{"formula": "Hg2ThF6", "sg": "Ibam", "xc": "r²SCAN+rVV10", "formation energy [eV per atom]": -2.9}
{"formula": "LaNbO4", "sg": "Cmmm", "xc": "DFT (PBEsol)", "formation energy [eV per atom]": -2.9}
{"formula": "KLi3Zr2Br12", "sg": "C2", "xc": "DFT (r2SCAN)", "formation energy [eV per atom]": -1.7}
{"formula": "CsSrBr3", "sg": "Pnma", "xc": "DFT (PBE)", "formation energy [eV per atom]": -2.0}
{"formula": "Sc3Hf", "sg": "Pm-3m", "xc": "DFT (PBE)", "formation energy [eV per atom]": 0.1}
{"formula": "InAlN2", "sg": "R3m", "xc": "PET-OMat-S (machine-learned potential)", "formation energy [eV per atom]": -0.6}
{"formula": "rhombohedral BaTiO3", "sg": "R3m", "xc": "DFT-LDA", "formation energy [eV per atom]": -3.5, "experimental value": "BaTiO3 (P4mm): formation enthalpy -1660 kJ/mol, or -3.441 eV/atom (298 K, Barin's thermochemical tables)"}
{"formula": "AgScS2", "sg": "P-3m1", "xc": "r²SCAN+rVV10", "formation energy [eV per atom]": -1.4}
{"formula": "Hg(SCN)2", "sg": "C2/m", "xc": "r²SCAN+D4", "formation energy [eV per atom]": 0.3, "experimental value": "formation enthalpy 50.2 kcal/mol"}
{"formula": "InBN2", "sg": "P-4m2", "xc": "DFT-LDA", "remark": "doubtful: it includes the strain energy of another functional's geometry", "formation energy [eV per atom]": -0.3}
{"formula": "HfNi2Be3", "sg": "Cmmm", "case": "no spin", "xc": "DFT (r2SCAN)", "formation energy [eV per atom]": -0.4}
{"formula": "HfZr2C3", "sg": "I4/mmm", "xc": "DFT (r2SCAN)", "remark": "doubtful: it includes the strain energy of another functional's geometry", "formation energy [eV per atom]": -1.1}